Simulation summary

With r2SCAN+rVV10, we obtain for Pr2O2S (P63/mmc) an aa component of the lattice thermal conductivity tensor at 300 K (BTE with r2SCAN force constants) of 16.66 W/mK, a lattice contribution to the thermal conductivity along b at 300 K (Boltzmann transport, r2SCAN meta-GGA) of 16.66 W/mK, a lattice thermal conductivity κL in the c direction at 300 K from the phonon BTE with the r2SCAN functional of 10.99 W/mK, a mean free path above which phonons carry half of the heat at 300 K (Boltzmann transport, r²SCAN) of 66.5 nm, an isotopically pure average lattice thermal conductivity at 300 K (r2SCAN, BTE) of 14.80 W/mK and a four-phonon scattering fraction for heat-carrying modes at 300 K from the Boltzmann transport equation with r2SCAN of 4.0 %.
With DFT (r2SCAN), we obtain for rhombohedral BTO an aa component of the lattice thermal conductivity tensor at 300 K (BTE with r2SCAN force constants) of 7.53 W/mK, a lattice contribution to the thermal conductivity along b at 300 K (Boltzmann transport, r2SCAN meta-GGA) of 7.53 W/mK, a lattice thermal conductivity κL in the c direction at 300 K from the phonon BTE with the r2SCAN functional of 6.95 W/mK, a mean free path above which phonons carry half of the heat at 300 K (Boltzmann transport, r²SCAN) of 30.6 nm, an isotopically pure average lattice thermal conductivity at 300 K (r2SCAN, BTE) of 7.37 W/mK and a four-phonon scattering fraction for heat-carrying modes at 300 K from the Boltzmann transport equation with r2SCAN of 6.2 %. Experimentally, BaTiO3 (P4mm) has a thermal conductivity of 5.5 W/(m K) (in the basal plane, 300 K, steady state) and a thermal conductivity of 2.6 W/(m K) (single crystal, along c, 295 K, frequency-domain thermoreflectance).
With DFT (r2SCAN), we obtain for KNa₂Sb (#225) an aa component of the lattice thermal conductivity tensor at 300 K (BTE with r2SCAN force constants) of 1.25 W/mK, a lattice contribution to the thermal conductivity along b at 300 K (Boltzmann transport, r2SCAN meta-GGA) of 1.25 W/mK, a lattice thermal conductivity κL in the c direction at 300 K from the phonon BTE with the r2SCAN functional of 1.25 W/mK, a mean free path above which phonons carry half of the heat at 300 K (Boltzmann transport, r²SCAN) of 5.9 nm, an isotopically pure average lattice thermal conductivity at 300 K (r2SCAN, BTE) of 1.25 W/mK and a Γ_4ph/Γ_total of heat-carrying phonons (r2SCAN, 300 K) of 15.54 %.
Calculations on TlCuHfS₃ (#62) with DFT (r2SCAN) yield an aa component of the lattice thermal conductivity tensor at 300 K (BTE with r2SCAN force constants) of 0.91 W/mK, a lattice contribution to the thermal conductivity along b at 300 K (Boltzmann transport, r2SCAN meta-GGA) of 1.78 W/mK, a lattice thermal conductivity κL in the c direction at 300 K from the phonon BTE with the r2SCAN functional of 0.69 W/mK, a mean free path above which phonons carry half of the heat at 300 K (Boltzmann transport, r²SCAN) of 18.8 nm, an isotopically pure average lattice thermal conductivity at 300 K (r2SCAN, BTE) of 1.13 W/mK and a four-phonon scattering fraction for heat-carrying modes at 300 K from the Boltzmann transport equation with r2SCAN of 16.0 %.
Calculations on BaCaMgWN₄ (#2) with DFT (r2SCAN) yield an aa component of the lattice thermal conductivity tensor at 300 K (BTE with r2SCAN force constants) of 5.38 W/mK, a lattice contribution to the thermal conductivity along b at 300 K (Boltzmann transport, r2SCAN meta-GGA) of 4.70 W/mK, a lattice thermal conductivity κL in the c direction at 300 K from the phonon BTE with the r2SCAN functional of 3.24 W/mK, a mean free path above which phonons carry half of the heat at 300 K (Boltzmann transport, r²SCAN) of 39.3 nm, an isotopically pure average lattice thermal conductivity at 300 K (r2SCAN, BTE) of 4.39 W/mK and a four-phonon scattering fraction for heat-carrying modes at 300 K from the Boltzmann transport equation with r2SCAN of 6.1 %.
With DFT (r2SCAN), we obtain for sodium triniobate (NaNb₃O₈) (#14) an aa component of the lattice thermal conductivity tensor at 300 K (BTE with r2SCAN force constants) of 2.67 W/mK, a lattice contribution to the thermal conductivity along b at 300 K (Boltzmann transport, r2SCAN meta-GGA) of 4.09 W/mK, a lattice thermal conductivity κL in the c direction at 300 K from the phonon BTE with the r2SCAN functional of 2.35 W/mK, a mean free path above which phonons carry half of the heat at 300 K (Boltzmann transport, r²SCAN) of 27.1 nm, an isotopically pure average lattice thermal conductivity at 300 K (r2SCAN, BTE) of 3.00 W/mK and a four-phonon scattering fraction for heat-carrying modes at 300 K from the Boltzmann transport equation with r2SCAN of 4.8 %.
With r2SCAN+rVV10, we obtain for lead metagermanate (PbGeO₃) (#148) an aa component of the lattice thermal conductivity tensor at 300 K (BTE with r2SCAN force constants) of 15.93 W/mK, a lattice contribution to the thermal conductivity along b at 300 K (Boltzmann transport, r2SCAN meta-GGA) of 15.93 W/mK, a lattice thermal conductivity κL in the c direction at 300 K from the phonon BTE with the r2SCAN functional of 1.98 W/mK, a mean free path above which phonons carry half of the heat at 300 K (Boltzmann transport, r²SCAN) of 84.4 nm, an isotopically pure average lattice thermal conductivity at 300 K (r2SCAN, BTE) of 11.38 W/mK and a four-phonon scattering fraction for heat-carrying modes at 300 K from the Boltzmann transport equation with r2SCAN of 2.4 %.
Calculations on Rb₂NpO₄ (#139) with r2SCAN+rVV10 (remark: without scattering by spins) yield an aa component of the lattice thermal conductivity tensor at 300 K (BTE with r2SCAN force constants) of 5.58 W/mK, a lattice contribution to the thermal conductivity along b at 300 K (Boltzmann transport, r2SCAN meta-GGA) of 5.58 W/mK, a lattice thermal conductivity κL in the c direction at 300 K from the phonon BTE with the r2SCAN functional of 2.10 W/mK, an isotopically pure average lattice thermal conductivity at 300 K (r2SCAN, BTE) of 4.44 W/mK and a largest principal value of the r2SCAN BTE lattice thermal conductivity tensor at 300 K of 5.58 W/mK.
With r2SCAN+rVV10, we obtain for Ag₃AuIn₂Ga₂Te₈ (#81) an aa component of the lattice thermal conductivity tensor at 300 K (BTE with r2SCAN force constants) of 0.59 W/mK, a lattice contribution to the thermal conductivity along b at 300 K (Boltzmann transport, r2SCAN meta-GGA) of 0.59 W/mK, a lattice thermal conductivity κL in the c direction at 300 K from the phonon BTE with the r2SCAN functional of 0.50 W/mK, a mean free path above which phonons carry half of the heat at 300 K (Boltzmann transport, r²SCAN) of 9.0 nm, an isotopically pure average lattice thermal conductivity at 300 K (r2SCAN, BTE) of 0.57 W/mK and a four-phonon scattering fraction for heat-carrying modes at 300 K from the Boltzmann transport equation with r2SCAN of 27.0 %.
Calculations on gallium tantalate (GaTaO₄) (#12) with DFT (r2SCAN) yield an aa component of the lattice thermal conductivity tensor at 300 K (BTE with r2SCAN force constants) of 7.19 W/mK, a lattice contribution to the thermal conductivity along b at 300 K (Boltzmann transport, r2SCAN meta-GGA) of 11.54 W/mK, a lattice thermal conductivity κL in the c direction at 300 K from the phonon BTE with the r2SCAN functional of 8.03 W/mK, a mean free path above which phonons carry half of the heat at 300 K (Boltzmann transport, r²SCAN) of 65.4 nm, an isotopically pure average lattice thermal conductivity at 300 K (r2SCAN, BTE) of 9.03 W/mK and a four-phonon scattering fraction for heat-carrying modes at 300 K from the Boltzmann transport equation with r2SCAN of 5.8 %.
Calculations on Sn₃GeTe₄ (#160) with r2SCAN+rVV10 yield an aa component of the lattice thermal conductivity tensor at 300 K (BTE with r2SCAN force constants) of 2.05 W/mK, a lattice contribution to the thermal conductivity along b at 300 K (Boltzmann transport, r2SCAN meta-GGA) of 2.05 W/mK, a lattice thermal conductivity κL in the c direction at 300 K from the phonon BTE with the r2SCAN functional of 1.96 W/mK, a mean free path above which phonons carry half of the heat at 300 K (Boltzmann transport, r²SCAN) of 5.9 nm, an isotopically pure average lattice thermal conductivity at 300 K (r2SCAN, BTE) of 2.04 W/mK and a four-phonon scattering fraction for heat-carrying modes at 300 K from the Boltzmann transport equation with r2SCAN of 17.9 %.
With DFT (r2SCAN), we obtain for HgCd₄S₅ (#160) an aa component of the lattice thermal conductivity tensor at 300 K (BTE with r2SCAN force constants) of 3.17 W/mK, a lattice contribution to the thermal conductivity along b at 300 K (Boltzmann transport, r2SCAN meta-GGA) of 3.17 W/mK, a lattice thermal conductivity κL in the c direction at 300 K from the phonon BTE with the r2SCAN functional of 1.42 W/mK, a mean free path above which phonons carry half of the heat at 300 K (Boltzmann transport, r²SCAN) of 19.0 nm, an isotopically pure average lattice thermal conductivity at 300 K (r2SCAN, BTE) of 2.64 W/mK and a four-phonon scattering fraction for heat-carrying modes at 300 K from the Boltzmann transport equation with r2SCAN of 33.3 %.
Calculations on NdGaSb₂ (#122) with r2SCAN+rVV10 (remark: without scattering by electrons; metallic, and in good metals electrons carry most of the heat; the lattice part leaves out scattering by electrons, so may be too high) yield an aa component of the lattice thermal conductivity tensor at 300 K (BTE with r2SCAN force constants) of 4.71 W/mK, a lattice contribution to the thermal conductivity along b at 300 K (Boltzmann transport, r2SCAN meta-GGA) of 4.71 W/mK, a lattice thermal conductivity κL in the c direction at 300 K from the phonon BTE with the r2SCAN functional of 1.66 W/mK, an isotopically pure average lattice thermal conductivity at 300 K (r2SCAN, BTE) of 3.74 W/mK and a largest principal value of the r2SCAN BTE lattice thermal conductivity tensor at 300 K of 4.71 W/mK.
With r2SCAN+rVV10, we obtain for Al₂TeSe₂ (#109) an aa component of the lattice thermal conductivity tensor at 300 K (BTE with r2SCAN force constants) of 3.68 W/mK, a lattice contribution to the thermal conductivity along b at 300 K (Boltzmann transport, r2SCAN meta-GGA) of 3.68 W/mK, a lattice thermal conductivity κL in the c direction at 300 K from the phonon BTE with the r2SCAN functional of 3.97 W/mK, a mean free path above which phonons carry half of the heat at 300 K (Boltzmann transport, r²SCAN) of 161.1 nm, an isotopically pure average lattice thermal conductivity at 300 K (r2SCAN, BTE) of 3.86 W/mK and a four-phonon scattering fraction for heat-carrying modes at 300 K from the Boltzmann transport equation with r2SCAN of 9.2 %.
With r2SCAN+rVV10, we obtain for In₂SnTe (#122) an aa component of the lattice thermal conductivity tensor at 300 K (BTE with r2SCAN force constants) of 4.13 W/mK, a lattice contribution to the thermal conductivity along b at 300 K (Boltzmann transport, r2SCAN meta-GGA) of 4.13 W/mK, a lattice thermal conductivity κL in the c direction at 300 K from the phonon BTE with the r2SCAN functional of 3.67 W/mK, a mean free path above which phonons carry half of the heat at 300 K (Boltzmann transport, r²SCAN) of 97.6 nm, an isotopically pure average lattice thermal conductivity at 300 K (r2SCAN, BTE) of 4.00 W/mK and a four-phonon scattering fraction for heat-carrying modes at 300 K from the Boltzmann transport equation with r2SCAN of 22.0 %.